Calculated properties

r²SCAN gives tetragonal CuIn3P2Te2 [P-4m2, No. 115] a G-modulus of 27 GPa and a Young modulus of 71 GPa.
r²SCAN gives monoclinic Ca11Mn2N10 [Cm, No. 8] (remark: Some of its fitted couplings may be false, so none of these values can be relied on) a paramagnetic Curie–Weiss temperature of 5.4 K.
r2SCAN+rVV10 gives monoclinic AsN (arsenic nitride) [C2/m, No. 12] an elastic constant C46 of 1.8 GPa.
r2SCAN+U predicts that rhombohedral NaCe3Br8 [R-3m, No. 166] has a magnetisation μ0M of 0.13 T and a DOS spin polarization at EF of 100 %.
r2SCAN with HSE06 band edges gives H vacancy in α-KHF2 [I4/mcm] (in the growth that favours it most) a charge-state +1 formation energy (EF at the VB maximum) of -0.11 eV, a charge-state 0 formation energy (EF at the VB maximum) of 0.98 eV and a charge-state -1 formation energy (EF at the VB maximum) of 4.66 eV.
r2SCAN+rVV10 predicts that CaY5Te6 [C2/m] has a L* of 47, a redness (a*) of 24, a b* (CIELAB color) of 10 and a CIELAB chroma C* of 26.
r²SCAN gives orthorhombic In2CrTeO8 [Cmmm, No. 65] an energy offset ΔE to the next same-spin valence band of 0.62 eV.
r²SCAN predicts that a dilute Nb solute in Ce2PtIn8 [P4/mmm] (remark: it replaces Pt; with a chemical potential of -2.02 eV for the replaced atom) has a solution energy relative to the elemental solute of 0.52 eV.
r2SCAN+rVV10 gives monoclinic HgC4N2H4Cl2 [C2/m, No. 12] a C–H nearest-neighbor distance of 1.08 angstrom, a C–N nearest-neighbor distance of 1.33 angstrom, a Hg–N nearest-neighbor distance of 2.41 angstrom and a Hg–Cl nearest-neighbor distance of 2.68 angstrom.
r2SCAN with HSE06 band edges predicts that a Ge antisite on the Al site (Ge_Al) in monoclinic Al2Ge2O7 [C2/c, No. 15] (in the growth that favours it most) has a defect formation energy with EF halfway between the VBM and CBM of 0.16 eV.
r2SCAN and r2SCAN+rVV10 predicts that orthorhombic BaLaAgTe3 [Cmcm, No. 63] has an optical dielectric constant of 7.56, an ε_ion of 7.32, a refractive index (RI) of 2.75, an optical anisotropy Δn of 0.131, a R (below Eg) of 0.218 and an electronic polarizability of 33.6 Å³ per formula unit.
r²SCAN gives tetragonal Sr2Rh6P5 [I4/mmm, No. 139] a plasma energy ħω_p of 3.61 eV, a root mean square (RMS) electron velocity on the Fermi surface of 4.73 ×10⁵ m/s, a ρλ of 18.7 ×10⁻¹⁶ Ω m², a lowest plasma frequency ωp of 2.60 eV, a maximum Drude plasma frequency of 4.02 eV and a ρ × λ (best axis) of 15.4 ×10⁻¹⁶ Ω m².
r2SCAN with HSE06 band edges gives Mg replacing Sc (Mg_Sc) in spinel ZnSc2O4 (in the growth that favours it most) (remark: further charges may be stable) a charge-state +1 formation energy (EF at the VB maximum) of 1.93 eV, a charge-state 0 formation energy (EF at the VB maximum) of 1.65 eV and a charge-state -1 formation energy (EF at the VB maximum) of 2.41 eV.
r2SCAN+rVV10 gives tetragonal Cs2PbBr2Cl4 [I4/mmm, No. 139] an electron eff. mass (ab plane) of 0.45 mₑ and a c-axis electron effective mass of 0.33 mₑ.
GGA-PBEsol gives S replacing Se (S_Se) in hexagonal Nb3MnSe6 [P6322, No. 182] (1 in 24) a substitution energy of -0.5 eV.
r²SCAN gives hexagonal TiMoGaC [P63mc, No. 186] a carbon electric field gradient (Vzz) of -0.16 ×10²¹ V/m² and a C-site field-gradient asymmetry parameter of 0.00.
the single-layer tool (HSE06, on r2SCAN+D4's structure) predicts that Ge2SeS [Pmc21] has an Eg (HSE06, freestanding monolayer) of 2.26 eV.
HSE06 predicts that orthorhombic SrAgAs [Immm, No. 71] has a cell volume per atom of 25 Å^3/atom. As measured, SrAgAs (P63/mmc) has a volume of 24.55 Å³/atom (diffraction).
r2SCAN+U+rVV10 gives monoclinic MnInGaBr4 [P21/m, No. 11] a paramagnetic Curie–Weiss temperature of -6.3 K.
r²SCAN predicts that orthorhombic LaMg2NbN4 [Pmn21, No. 31] (at 600 K) has a median vg (heat carriers, lowest-κ direction) of 2.1 km/s and a median relaxation time τ of the heat carriers in the most thermally resistive direction of 13 ps.
r2SCAN+U gives tetragonal Mg30ZnNiO32 [P4/mmm, No. 123] an E_hull of 3 meV/atom and a mass density of 3.81 g/cm³.
r2SCAN+U+rVV10 gives MnNbP2O6 [P1] a ΔHf of -2.2 eV/atom.
r²SCAN gives monoclinic Pd4AgSb [C2/m, No. 12] an average Pd Bader charge of -0.18 e, an average Ag Bader charge of 0.10 e and an average Sb Bader charge of 0.61 e.
r2SCAN+rVV10 shifted to the HSE06 gap gives Ba3CaTe4 [Cmmm] a calculated absorption onset energy minus bandgap of 0.41 eV, a lowest photon energy with direct absorption coefficient α_dir ≥ 10 μm⁻¹ of 2.94 eV, an optical absorption coefficient for vertical transitions at a wavelength of 589 nm of 0.00 per μm and a maximum theoretical PV efficiency for a 0.5-micrometer-thick absorber (direct absorption only) of 9.2 %.